DFT results

crystal & space group & case & method & remark & result & lab value \\
\hline
Ti$_5$Ru$_4$Al & P4/mmm, No. 123 & - & r²SCAN & - & volume 14.7 Å³ per atom & - \\
Zr$_2$AlSi & Amm2, No. 38 & - & r²SCAN & - & mean energy of a set of vacancies 2.70 eV & - \\
Zr$_8$C$_5$N$_3$ & R-3m, No. 166 & - & r²SCAN & - & resistivity rise at 300 K 0.48 % per K; resistivity at 77 K 0.86 μΩ cm; resistivity of 8nm wire along best of three axes at 300 K 32 μΩ cm; current weighted mean free path at 300 K 9.9 nm; Drude lifetime at 300 K 11 fs; electronic thermal conductivity by Wiedemann Franz at 300 K 52 W/(m K) & - \\
Na2LiPuI6 & R3 & - & r²SCAN+rVV10 & - & energy above hull 24 meV/atom; cohesive energy 3.03 eV/atom; density 4.77 g/cm³; formation energy with spin-orbit coupling -1.378 eV/atom & - \\
nickel digermanide (NiGe$_2$) & Fm-3m, No. 225 & - & SevenNet-0 (machine-learned potential) & - & lowest optical phonon at the zone centre (negative if imaginary) 137.4 cm⁻¹ & - \\
Sr$_3$YCoO$_6$ & R-3c, No. 167 & - & r²SCAN+U shifted to the HSE06 gap & - & onset of direct absorption at 1 per μm 4.55 eV; calculated onset above band gap 0.22 eV; onset of direct absorption at 10 per μm 4.79 eV; direct absorption at 589 nm 0.00 per μm; efficiency of an ideal solar cell 0.5 μm thick by direct absorption 0.0 % & - \\
Nb$_2$Ru$_5$Ir & Amm2, No. 38 & - & GGA-PBEsol & - & elastic Debye temperature 434.1 K & - \\
ordered Hf$_{0.5}$Zr$_{0.5}$O$_2$ & Cmmm, No. 65 & substitutional F impurity at the O site, 4g site at (0.3, 0, 0) & r²SCAN with HSE06 band edges & further charges may be stable & zero phonon line (hole capture at charge 0) 4.66 eV; relaxation energy (hole capture at charge 0) 0.91 eV; mean phonon energy (hole capture at charge 0) 78 meV; lower bound on the Huang Rhys factor (hole capture at charge 0) 11.6; classical barrier to nonradiative capture (hole capture at charge 0) 3.88 eV; emission peak if radiative (hole capture at charge 0) 3.76 eV & - \\
sodium cuprate(III) (NaCuO$_2$) & C2/m, No. 12 & - & r²SCAN + spin-orbit coupling & The undoped crystal's own electrons and holes change the coefficient by 10 μV/K or more up to 10¹⁸ per cm³ at 600 K and up to 10¹⁹ at 900 K, and the second set's often at heavier doping and lower temperature too. Those values, of which some even have their sign reversed, hang on the gap, and on giving electrons and holes the same relaxation time. r2SCAN usually makes a gap too narrow. HSE06 gives these bands a gap of 2.52 eV & undoped Seebeck coefficient with scattering by density of states (600 K) -707 μV/K; undoped Seebeck coefficient with scattering by density of states (900 K) -474 μV/K & - \\
LiNdCu$_2$O$_4$ & P4$_2$/mmc, No. 131 & - & HSE & 4f levels left out & calculated least direct gap 3.07 eV & - \\
Sr2TaN3 & Cmc21 & holes & HSE06 + spin-orbit coupling & - & Seebeck coefficient at 300 K (doping 1e+18 per cm³) 692 μV/K; Seebeck coefficient at 300 K (doping 1e+19 per cm³) 494 μV/K; Seebeck coefficient at 300 K (doping 1e+20 per cm³) 300 μV/K; Seebeck coefficient at 300 K (doping 1e+21 per cm³) 137 μV/K & - \\
Ba4NbTaO9 & P63/m & random alloy & r²SCAN & - & mean nearest neighbour distances (Nb–O) 2.03 Å; mean nearest neighbour distances (Ta–O) 2.02 Å & - \\
lithium hafnate (Li$_2$HfO$_3$) & C2/c, No. 15 & - & r²SCAN & without LO-TO splitting & highest zone-center phonon frequency 755 cm⁻¹ & - \\
ZnCr$_2$(SeO$_3$)$_4$ & Pc, No. 7 & - & HSE & - & sizes of the largest moments within atomic spheres (Cr) 2.44 μB & - \\
Ce$_4$MnBr$_5$ & C2/m, No. 12 & - & r²SCAN+rVV10 & - & energy above hull 66 meV/atom; cohesive energy 4.24 eV/atom; density 5.17 g/cm³ & - \\
Co$_3$NiSi$_4$ & R3, No. 146 & - & r²SCAN & - & mean interband ε2 from 800 to 2500 nm 14 & - \\
Rb$_2$As$_3$ & Fmmm, No. 69 & electron transport & r²SCAN + spin-orbit coupling & The undoped crystal's own electrons and holes change the coefficient by 10 μV/K or more up to 10¹⁸ per cm³ at 600 K and up to 10¹⁹ at 900 K, and the second set's often at heavier doping and lower temperature too. Those values, of which some even have their sign reversed, hang on the gap, and on giving electrons and holes the same relaxation time. r2SCAN usually makes a gap too narrow. HSE06 gives these bands a gap of 0.93 eV & highest power factor over relaxation time (with a coefficient of at least 100 microvolt per K, 300 K) 8.9 ×10¹⁰ W/(m K² s) & - \\
Ag$_2$GaBO$_4$ & I-4, No. 82 & - & r²SCAN & - & quadrupole coupling size (B) 0.0080 MHz; highest NQR line (B) 0.004 MHz; field gradient Vzz (O) 8.04 ×10²¹ V/m²; field gradient's asymmetry (O) 0.54; quadrupole coupling size (O) 4.98 MHz; highest NQR line (O) 1.42 MHz & - \\
NiCu$_3$ & Cmmm, No. 65 & - & r²SCAN & - & mean linear thermal expansion at 300 K 13.4 ppm/K; mean linear thermal expansion from 300 to 1000 K 14.2 ppm/K; fully quasi harmonic thermal expansion at 300 K 14.4 ppm/K; electrons part of thermal expansion 0.1 ppm/K; mean Gruneisen parameter at 300 K 2.00; thermal pressure at 300 K 7.0 MPa/K & - \\
amorphous In-Sn-W-O (cation ratio In:Sn:W = 68:26:6) & - & - & r²SCAN+rVV10 & a learned potential made the glass & harmonic heat capacity (100 K) 0.160 J/(g K); harmonic heat capacity (150 K) 0.232 J/(g K); harmonic heat capacity (200 K) 0.288 J/(g K); harmonic heat capacity (250 K) 0.328 J/(g K); harmonic heat capacity (300 K) 0.358 J/(g K); harmonic heat capacity (400 K) 0.395 J/(g K) & - \\
Mo2SSe2Te & - & P substituting for Se (site 2 of 2) in a sheet, 1 in 12 & r²SCAN & - & lattice constant a 3.343 Å; lattice constant b 5.780 Å; height between the outermost atoms 3.590 Å; mean distance from the doped site to its 3 nearest neighbours 2.395 Å; change in area per atom 0.205 % & - \\
CsK$_2$Cu$_3$As$_2$ & R-3m, No. 166 & - & r²SCAN & - & density 4.40 g/cm³; energy above competing phases -19 meV/atom; cohesive energy 2.88 eV/atom & - \\
BaMo2O6(SeO3) & P21 & - & GW (G₀W₀@HSE06) & - & calculated band gap 5.84 eV & - \\
X2-yttrium orthosilicate & - & at the r²SCAN equilibrium geometry & r²SCAN with independent particles and HSE06's gap, where absorption reaches 1 per μm & - & calculated optical gap 6.68 eV & optical gap 6.69 eV (8 K) \\
Ti$_2$Ni$_3$Sn$_2$ & R3m, No. 160 & - & r²SCAN & - & volume 15.4 Å³ per atom & - \\
diphosphorus tetrabromide (P$_2$Br$_4$) & P-1, No. 2 & - & r²SCAN+rVV10 & - & electron density of states mass 1.3 m_e; effective density of conduction states at 300 K 3.6e+19 per cm³; distance to the next conduction band 0.78 eV; hole mass 1.7 m_e; hole density of states mass 2.1 m_e; effective density of valence states at 300 K 7.6e+19 per cm³ & - \\
Y$_6$As$_5$Bi & C2/m, No. 12 & (010)-oriented surface, thickness t = 18.6 Å & optB88-vdW & doubtful: it includes the strain energy of another functional's geometry & surface energy 1.58 J/m² & - \\
Co$_5$Al & C2/m, No. 12 & - & r²SCAN & - & electrons per atom (filled shells, Co 3d) 7.7; band centre from the Fermi level (filled shells, Co 3d) -3.07 eV; electrons per atom (filled shells, Al 3p) 2.7; band centre from the Fermi level (filled shells, Al 3p) -4.40 eV & - \\
magnesium thioaluminate (MgAl$_2$S$_4$) & I-4, No. 82 & - & r²SCAN+rVV10, at 300 K with vibrations & - & volume at 300 K with vibrations by r2SCAN 21.99 Å³ per atom & MgAl2S4 (Pnma): volume 19.10 Å³/atom (diffraction) \\
Rb$_2$Se$_2$ & P-62m, No. 189 & substitutional O impurity at the Se site, at (0, 0, 0.3), Wyckoff 2e, for the growth condition that minimizes the defect's E$_f$ & r²SCAN+rVV10 with HSE06 band edges & - & formation energy with Fermi level in mid gap 1.17 eV & - \\
rock-salt ScAs & Fm-3m & - & r²SCAN with spin-orbit coupling & - & inversion energy by r2SCAN (negative if inverted) 0.24 eV & - \\
Pd$_8$InBi$_2$ & Immm, No. 71 & - & r²SCAN & - & permittivity at 633 nm (ε1) -8.7; permittivity at 633 nm (ε2) 19 & - \\